When MnPS4 (C2/m) (at 300 K) is calculated with r2SCAN+rVV10, the frequency below which phonons contribute 50% of κL in 100 nm grains is 115 1/cm and the frequency below which phonons contribute 90% of κL in 100 nm grains is 243 1/cm. We ran r2SCAN+rVV10 on Ba8PN3I4 (R-3m) and found that its hull distance is 38 meV atom⁻¹, its atomization energy per atom is 3.97 eV atom⁻¹, its D_calc is 5.21 g/cm³ and its DFT+SOC formation energy is -1.367 eV atom⁻¹. When hexagonal yttrium oxysulfide (P-3m1) is calculated with derived from AMSET without the carriers' screening of phonons (r2SCAN's bands fitted to HSE06's, with spin-orbit coupling), and from the phonons' Boltzmann equation (r2SCAN+rVV10), the dimensionless figure of merit at 600 K, optimized over hole concentration, with the phonon thermal conductivity scaled from 300 K is 0.0362. When Os2Y2Ge2B (C2/m) is calculated with DFT (r2SCAN), the imaginary part of the interband dielectric function at 3 eV is 14 and the imaginary part of the interband dielectric function at 5 eV is 9.8. When In2BAlSb2P2 (P1) is calculated with PET-OMat-S (machine-learned potential), the lowest zone-centre optic mode frequency (negative when imaginary) is 64.15 1/cm. When Ga2Ca3P4 (Pnnm) (at a temperature of 600 K) is calculated with DFT (r2SCAN), the median phonon mean free path for heat conduction is 18 nm, the median heat-carrier speed is 3.1 km s⁻¹ and the median relaxation time of heat-carrying phonons is 4.5 ps. When Zn_Ca in Zn2CaAs2 (P-3m1) is calculated with DD-RSH-CAM, the (0/-) level relative to the valence band maximum is 0.83 eV and the (0/-) level's depth below the conduction band minimum is 0.53 eV. We ran hybrid DFT (HSE06) on Cs2As2O5 (P1) and found that its calculated band-gap energy is 5.29 eV. When Cu3Au-type Mn3Ge is calculated with DFT (r2SCAN), the largest atomic magnetic moment is 3.51 μB, the magnetic polarization J is 0.00 T, the abs(P(EF)) is 0.00 % and the FM stabilisation energy against the most favourable competing order is -115 meV per magnetic atom. In experiments on it, the ordered moment is 0.87 μB (powder, for Mn, saturation magnetisation per Mn). In experiments on Mn3Ge (D0_22, I4/mmm), the saturation magnetisation is 0.09 T (298 K). We ran DD-RSH-CAM on N on O's site in BaSi6ON8 (Imm2) (remark: further charges may be stable) and found that its (0/-) level relative to the valence band maximum is 2.28 eV and its (0/-) level's depth below the conduction band minimum is 4.44 eV. When CdBeSe2 (Cm) (under an applied pressure of 0.5 GPa) is calculated with hybrid DFT (HSE06), the calculated band-gap energy is 2.49 eV. We ran r2SCAN+rVV10 with HSE06 band edges on Cr_Sc in ScSbTe3 (Pnma) (at the chemical potential limit most favorable to the defect) and found that its defect formation energy E^f for a mid-gap Fermi level is 0.15 eV. We ran r2SCAN+rVV10 on C7H7CeN2O8 (P-1) and found that its in-plane electron effective mass is 9.8 mₑ, its electron DOS mass mde is 7.2 mₑ, its NC (300 K) is 4.8e+20 cm^-3, its gap to the next-higher conduction band in the same spin channel is 0.09 eV, its energy offset to the CBM of the other spin channel is 0.01 eV and its hole density-of-states effective mass is 16 mₑ. When BaCuTe2O6 (C2/c) is calculated with DFT (r2SCAN), the rms atomic displacement of barium per Cartesian direction at 298 K is 0.128 Å and the rms atomic displacement of oxygen per Cartesian direction at 298 K is 0.144 Å. We ran DFT (r2SCAN) on marcasite-type ruthenium diantimonide (Pnnm) and found that its pressure coefficient of the highest-frequency mode is 3.7 cm-1/GPa, its Gruneisen parameter of the highest phonon mode is 1.90, its min. Grüneisen γ (modes ≥ 50 cm-1) is 0.5 and its B is 124 GPa. When the (110) surface of Ga4Sm9 (I4/m) (terminated by half a plane of Ga, with Sm and Sm beneath and, on the other side, terminated by half a plane of Ga, with Sm beneath) is calculated with DFT (r2SCAN), the avg. surface energy γs is 1.14 J/m2 and the average tensile surface stress (τ11 + τ22)/2 is 0.9 N/m. When CuAuBa2As2 (P-6m2) is calculated with PET-MAD-S 1.6 (machine-learned potential), the V/N is 26.4 Å³/atom. We ran DFT (r2SCAN) on Sr2ZnAsBi (P2_1/m) and found that its unit-cell parameter a is 7.735 Å, its unit-cell edge length b is 4.545 Å and its c-axis lattice parameter is 9.551 Å. When CdSn2Cl6 (C2/m) is calculated with r2SCAN+rVV10, the formation energy is -1.28 eV atom⁻¹. We ran DFT (r2SCAN) on Sc3TiIr4 (P4/mmm) and found that its reflectance (λ = 450 nm) is 45 %, its reflectance (λ = 550 nm) is 48 %, its reflectance (λ = 633 nm) is 58 % and its reflectance (λ = 650 nm) is 60 %. We ran r2SCAN+U on V4CaO9 (P4/n) (at a temperature of 300 K) and found that its median vg of heat-carrying phonons along the direction of lowest κ is 2.0 km s⁻¹ and its median lifetime of phonons carrying heat along the worst-conducting direction is 11 ps. We ran DFT (r2SCAN) on the (110) surface of Mo6N7 (Fm-3m) and found that its E_vac − EF is 4.64 eV. When Sc6N3S2O (C2/m) is calculated with DFT (LDA) (remark: doubtful: it includes the strain energy of another functional's geometry), the formation energy is -2.38 eV atom⁻¹. When Nb2BAs (P6_3/mmc) is calculated with DFT (r2SCAN), the average Bader volume of Nb is 13.2 Å3, the average Bader volume of B is 12.9 Å3 and the average Bader volume of As is 20.3 Å3.